Computed values

| compound | symmetry | system | lab value | functional | result |
|---|---|---|---|---|---|
| AlBNAs | R3m, No. 160 | uniaxial [0001] strain of -2% | - | GGA-PBEsol | G_VRH 104.6 GPa; E_Hill 258.3 GPa; elastic stiffness constant C11 342.4 GPa; elastic stiffness constant C12 74.98 GPa; elastic stiffness constant C13 62.45 GPa |
| Fe₂Co₃Pt₇Cu₂ | P4mm, No. 99 | - | - | EAM (force field) | G_VRH 59.83 GPa; E_Hill 164.4 GPa; elastic stiffness constant C11 318.6 GPa; elastic stiffness constant C12 149.0 GPa; elastic stiffness constant C13 195.8 GPa; elastic stiffness constant C33 237.4 GPa |
| 3R-CuGaO₂ | - | at a pressure of 20 GPa | - | GGA-PBEsol | G_VRH 56.93 GPa; E_Hill 158.8 GPa; elastic stiffness constant C11 342.7 GPa; elastic stiffness constant C12 146.6 GPa; elastic stiffness constant C13 176.9 GPa |
| defect chalcopyrite ZnGa₂Se₄ | - | - | - | PET-OMAD-S (machine-learned potential) | G_VRH 26.93 GPa; E_Hill 66.19 GPa; elastic stiffness constant C11 60.40 GPa; elastic stiffness constant C12 27.40 GPa; elastic stiffness constant C13 30.60 GPa; elastic stiffness constant C33 70.04 GPa |
| SrCa₂NSb | P4/mmm, No. 123 | - | - | GGA-PBEsol | G_VRH 47.95 GPa; E_Hill 112.7 GPa; highest Γ-point phonon frequency of the simulation cell 314.8 1/cm; VRH Poisson's ratio 0.175; longitudinal sound velocity v_l (polycrystalline) 5.378 km/s; aggregate shear-wave velocity V_S 3.377 km/s |
| LiHg₅O₃F₅ | R3m, No. 160 | - | - | SevenNet-0 (machine-learned potential) | G_VRH 8.13 GPa; E_Hill 23.12 GPa; elastic stiffness constant C11 64.82 GPa; elastic stiffness constant C12 49.48 GPa; elastic stiffness constant C13 38.28 GPa; elastic stiffness constant C33 66.80 GPa |
| ZnO | F-43m | at 3 GPa | ZnO (P63mc) at ambient pressure: Young's modulus 127 GPa, Poisson's ratio 0.36 (polycrystal, 298 K); ZnO (wurtzite, P63mc) at ambient pressure: shear modulus 46.3 GPa (single crystal, 298 K, Hill average from single-crystal constants, ultrasonic pulse) | PET-OMAD-S (machine-learned potential) | G_VRH 35.88 GPa; E_Hill 99.97 GPa; elastic stiffness constant C11 179.9 GPa; elastic stiffness constant C12 144.1 GPa; elastic stiffness constant C44 56.92 GPa; VRH Poisson's ratio 0.393 |
| ZrZn | Pm-3m | - | - | PET-OMAD-S (machine-learned potential) | G_VRH 34.30 GPa; E_Hill 93.27 GPa; elastic stiffness constant C11 127.4 GPa; elastic stiffness constant C12 102.6 GPa; elastic stiffness constant C44 65.86 GPa; VRH Poisson's ratio 0.360 |
| w-BN | - | - | BN (cubic, F-43m): shear modulus 409 GPa; BN (phase not stated): Young's modulus 83 GPa (ceramic, hot pressed, about 5% porosity) | GGA-PBEsol | G_VRH 389.2 GPa; E_Hill 873.6 GPa; elastic stiffness constant C11 949.3 GPa; elastic stiffness constant C12 139.3 GPa; elastic stiffness constant C13 61.22 GPa |
| zinc-blende ZnSe | F4̄3m, No. 216 | - | shear modulus 28.9 GPa (polycrystal, ultrasonic pulse-echo overlap), Young's modulus 67 GPa (zincblende), C11 85.9 GPa (295 K, ultrasonic pulse echo), C12 50.2 GPa (cubic, single crystal, 298 K), C44 44.1 GPa (298 K) | GGA-PBEsol | G_VRH 28.82 GPa; E_Hill 75.37 GPa; elastic stiffness constant C11 89.30 GPa; elastic stiffness constant C12 53.43 GPa; elastic stiffness constant C44 39.59 GPa |
| Al2PAs | P3m1 | +1.2% biaxial strain in the (0001) plane | - | GGA-PBEsol | G_VRH 40.89 GPa; E_Hill 103.5 GPa; elastic stiffness constant C11 132.4 GPa; elastic stiffness constant C12 49.14 GPa; elastic stiffness constant C13 36.49 GPa |
| ZnSiSb2 | P3m1 | - | - | SevenNet-0 (machine-learned potential) | G_VRH 8.98 GPa; E_Hill 25.43 GPa; elastic stiffness constant C11 60.69 GPa; elastic stiffness constant C12 45.69 GPa; elastic stiffness constant C13 39.67 GPa; elastic stiffness constant C33 84.53 GPa |
| antifluorite Na2S | Fm-3m | -1% biaxial strain in the (001) plane | - | GGA-PBEsol | G_VRH 18.69 GPa; E_Hill 46.83 GPa; E_strain 1.093 meV/atom; avg. in-plane stress (+ = tension) -0.638 GPa; VRH Poisson's ratio 0.253 |
| ordered LiBr₀.₂₅Cl₀.₇₅ | Pm3̄m, No. 221 | - | - | GGA-PBEsol | G_VRH 22.31 GPa; E_Hill 54.77 GPa; highest Γ-point phonon frequency of the simulation cell 307.1 1/cm; ΔE_mix vs. Fm3̄m LiCl and Fm3̄m LiBr 12.24 meV/atom; VRH Poisson's ratio 0.227; longitudinal sound velocity v_l (polycrystalline) 4.943 km/s |
| NbSiC2 | P3m1 | - | - | PET-MAD-S 1.6 (machine-learned potential) | G_VRH 102.2 GPa; E_Hill 261.6 GPa; elastic stiffness constant C11 349.5 GPa; elastic stiffness constant C12 90.19 GPa; elastic stiffness constant C13 126.3 GPa; elastic stiffness constant C33 409.5 GPa |
| ScAu₂In | Fm3̄m, No. 225 | - | - | PET-OMAD-S (machine-learned potential) | G_VRH 29.60 GPa; E_Hill 81.51 GPa; elastic stiffness constant C11 126.2 GPa; elastic stiffness constant C12 102.2 GPa; elastic stiffness constant C44 53.27 GPa; VRH Poisson's ratio 0.377 |
| cubic GaSb | - | - | shear modulus 34.2 GPa (isotropic average of measured elastic constants), Young's modulus 76 GPa (cubic, 298 K), C11 88.39 GPa (298 K, ultrasonic wave velocities), C12 40.4 GPa (ZnS type, single crystal, adiabatic), C44 43.3 GPa (single crystal, 298 K, adiabatic), Poisson's ratio 0.31 (zincblende) | GGA-PBEsol | G_VRH 30.54 GPa; E_Hill 76.50 GPa; elastic stiffness constant C11 80.21 GPa; elastic stiffness constant C12 37.08 GPa; elastic stiffness constant C44 38.56 GPa; VRH Poisson's ratio 0.252 |
| Lu₂ZnS₄ | Fd3̄m, No. 227 | using the Lu₂CdS₄ cell parameters | - | GGA-PBEsol | G_VRH 32.19 GPa; E_Hill 80.64 GPa; elastic stiffness constant C11 91.28 GPa; elastic stiffness constant C12 35.90 GPa; elastic stiffness constant C44 35.59 GPa |
| zinc-blende GaP | - | - | shear modulus 56.5 GPa, Young's modulus 140 GPa, C11 140.5 GPa (zinc blende, 300 K), C12 62 GPa (zincblende, 300 K), C44 70.47 GPa (zincblende, single crystal, 300 K, n-type, 1-8e16 cm-3) | GGA-PBEsol | G_VRH 52.70 GPa; E_Hill 130.9 GPa; elastic stiffness constant C11 134.0 GPa; elastic stiffness constant C12 59.83 GPa; elastic stiffness constant C44 66.66 GPa |
| LiH | Fm3̄m, No. 225 | - | shear modulus 35.6 GPa (powder, ultrasonic pulse-echo), Young's modulus 76 GPa (polycrystal, 298 K, 7Li isotope, ultrasound), C11 66.33 GPa (single crystal, 298 K, natural Li isotopes, adiabatic), C12 14.93 GPa (single crystal, 298 K, 7Li isotope, adiabatic), C44 46.2 GPa (NaCl type, single crystal, 298 K, 7Li isotope, ultrasonic) | GGA-PBE | G_VRH 43.15 GPa; E_Hill 92.83 GPa; elastic stiffness constant C11 84.14 GPa; elastic stiffness constant C12 12.62 GPa; elastic stiffness constant C44 48.92 GPa; highest Γ-point phonon frequency of the simulation cell 1036 1/cm |
| Ti3W3Al2 | R32 | - | - | EAM (force field) | G_VRH 62.30 GPa; E_Hill 167.5 GPa; elastic stiffness constant C11 245.5 GPa; elastic stiffness constant C12 121.6 GPa; elastic stiffness constant C13 156.6 GPa; elastic stiffness constant C33 266.5 GPa |
| cubic BaCl₂ | - | - | - | PET-OMAD-S (machine-learned potential) | G_VRH 8.75 GPa; E_Hill 24.03 GPa; elastic stiffness constant C11 48.67 GPa; elastic stiffness constant C12 23.30 GPa; elastic stiffness constant C44 6.79 GPa; highest Γ-point phonon frequency of the simulation cell 181.8 1/cm |
| OsS₂ | Pnnm, No. 58 | - | - | GGA-PBEsol | G_VRH 128.4 GPa; E_Hill 315.1 GPa; VRH Poisson's ratio 0.227; longitudinal sound velocity v_l (polycrystalline) 6.267 km/s; aggregate shear-wave velocity V_S 3.726 km/s; Debye temperature derived from elastic moduli 495.7 K |
| Cd4Se3S | P-43m | - | - | GGA-PBEsol | G_VRH 15.60 GPa; E_Hill 42.73 GPa; highest Γ-point phonon frequency of the simulation cell 256.4 1/cm; ΔE_mix vs. F4̄3m CdS and F4̄3m CdSe 4.228 meV/atom; VRH Poisson's ratio 0.369; longitudinal sound velocity v_l (polycrystalline) 3.715 km/s |
| wurtzite ZnS | P63mc | - | shear modulus 33.3 GPa (single crystal), Young's modulus 87.3 GPa (single crystal), C11 122 GPa (single crystal, ultrasonic), C12 66.3 GPa, C13 50.9 GPa | GGA-PBEsol | G_VRH 33.88 GPa; E_Hill 88.96 GPa; elastic stiffness constant C11 126.9 GPa; elastic stiffness constant C12 60.68 GPa; elastic stiffness constant C13 46.97 GPa |
| AuGaO₂ | R3̄m, No. 166 | - | - | PET-OMat-S (machine-learned potential) | G_VRH 55.11 GPa; E_Hill 147.4 GPa; elastic stiffness constant C11 222.8 GPa; elastic stiffness constant C12 91.39 GPa; elastic stiffness constant C13 92.24 GPa; elastic stiffness constant C33 402.9 GPa |
| Y₃LuNi₄Sb₄ | P4̄3m, No. 215 | - | - | PET-OMAD-S (machine-learned potential) | G_VRH 55.96 GPa; E_Hill 140.9 GPa; highest Γ-point phonon frequency of the simulation cell 210.1 1/cm; ΔE_mix vs. F4̄3m LuNiSb and F4̄3m YNiSb 3.105 meV/atom; VRH Poisson's ratio 0.259; longitudinal sound velocity v_l (polycrystalline) 4.666 km/s |
| ordered Mg₀.₅Zn₀.₅Te | P4̄m2, No. 115 | -1.5% (001) biaxial strain | - | GGA-PBEsol | G_VRH 15.76 GPa; E_Hill 42.39 GPa; elastic stiffness constant C11 73.61 GPa; elastic stiffness constant C12 23.60 GPa; elastic stiffness constant C13 37.55 GPa |
| zinc-blende InN | - | - | - | GGA-PBE | G_VRH 52.01 GPa; E_Hill 136.5 GPa; elastic stiffness constant C11 159.0 GPa; elastic stiffness constant C12 102.3 GPa; elastic stiffness constant C44 78.03 GPa; VRH Poisson's ratio 0.312 |
| ZrMoN2 | P-3m1 | - | - | GGA-PBEsol | G_VRH 192.6 GPa; E_Hill 477.0 GPa; elastic stiffness constant C11 478.2 GPa; elastic stiffness constant C12 180.6 GPa; elastic stiffness constant C13 186.3 GPa; elastic stiffness constant C33 713.6 GPa |
| Ag₂CuIn | I4̄m2, No. 119 | - | - | PET-MAD-S 1.6 (machine-learned potential) | G_VRH 17.75 GPa; E_Hill 49.97 GPa; elastic stiffness constant C11 95.46 GPa; elastic stiffness constant C12 84.31 GPa; elastic stiffness constant C13 88.28 GPa; elastic stiffness constant C33 104.6 GPa |
| PtGeO₂ | R3̄m, No. 166 | - | - | PET-OMat-S (machine-learned potential) | G_VRH 42.81 GPa; E_Hill 116.6 GPa; elastic stiffness constant C11 160.8 GPa; elastic stiffness constant C12 101.2 GPa; elastic stiffness constant C13 116.7 GPa; elastic stiffness constant C33 374.8 GPa |